cubic K$_{3}$Sb by GW (G0W0 from LDA) → calculated minimum direct band gap 1.247 eV; vs lab value: band gap 1.4 eV (cubic, p-type photocathode)
rhombohedral B$_{2}$AsSb (R3m), pressurized to 2 GPa by DFT-PBEsol → calculated minimum direct band gap 1.470 eV
trigonal GaAlN$_{2}$ (P3m1) by PBEsol+D3(BJ) → calculated minimum direct band gap 2.929 eV
Ag3VO4 (C2/c) by revTPSS → calculated minimum direct band gap 1.114 eV
tetragonal MgZn$_{2}$S$_{3}$ (I$\bar{4}$m2) by HSE06@PBE → calculated minimum direct band gap 3.662 eV
Al2GeSiO7 (Cm) by DFT-HSE06 → calculated minimum direct band gap 5.713 eV
orthorhombic PdS$_{2}$, free-standing 2D crystal, layer count 1 by rVV10 → calculated minimum direct band gap 1.605 eV
rocksalt KH by GLLB-SC → calculated minimum direct band gap 7.636 eV
rhombohedral BaTiO3 (R3m), +0.5% biaxial strain in the (0001) plane by GW (G0W0 from LDA) → calculated minimum direct band gap 4.378 eV; vs lab value: unstrained BaTiO3 (P4mm): smallest direct gap 3.05 eV (298 K, optical absorption)
tetragonal Mg$_{4}$SiGe (P4/mmm), +3% uniaxial deformation along [100], cell otherwise fixed by DFT-PBE (remark: doubtful: the gap is so narrow that the bands may be crossed or inverted) → calculated minimum direct band gap 0.027 eV
BaCaHfTiO6 (I-4), -4.5% biaxial strain in the (001) plane by PW91 → calculated minimum direct band gap 3.245 eV
zincblende AlAs (F$\bar{4}$3m) by DFT-PBEsol → calculated minimum direct band gap 1.896 eV; vs lab value: smallest direct gap 2.9 eV (zinc blende, photoresponse of surface barrier contact)
α-cadmium sulfate by HSE06@PBE → calculated minimum direct band gap 5.098 eV
monoclinic Al$_{5}$InP$_{3}$As$_{3}$ (Cm) by HSE06@PBE → calculated minimum direct band gap 2.352 eV
cubic ScAuGe (F$\bar{4}$3m) by GW (G0W0 from PBE) → calculated minimum direct band gap 0.936 eV
cubic AlSb, pressurized to 8 GPa by DFT-PBEsol → calculated minimum direct band gap 2.387 eV; vs lab value: AlSb (F-43m) at ambient pressure: smallest direct gap 2.3 eV (300 K)
2H-SiC (P6$_{3}$mc), pressurized to 5 GPa by GW (G0W0 from PBE) → calculated minimum direct band gap 5.049 eV; vs lab value: SiC (cubic, F-43m) at ambient pressure: smallest direct gap 6.0 eV (300 K)
hexagonal KZnSb (P$\bar{6}$m2) by GW (G0W0 from PBEsol) → calculated minimum direct band gap 1.279 eV
tetragonal SrMnSbF (P4/nmm) by DFT-r2SCAN → calculated minimum direct band gap 1.129 eV
rhombohedral NaYSe$_{2}$ (R$\bar{3}$m) by DFT (LDA) → calculated minimum direct band gap 2.629 eV
Li2NaBi (Fm-3m) by DFT-PBE → calculated minimum direct band gap 0.348 eV
orthorhombic FeAs$_{2}$ (Pnnm), under uniaxial strain of -1.5% in the [100] direction by GW (G0W0 from PBEsol) → calculated minimum direct band gap 0.663 eV
magnesite (MgCO3) (R-3c), +1.6% biaxial strain in the (10-10) plane, other dimensions held by TPSS → calculated minimum direct band gap 5.821 eV
rhombohedral InGaMgO$_{4}$ (R3m), (11$\bar{2}$0) surface, 8.4 Å slab by DFT-PBE → calculated minimum direct band gap 1.834 eV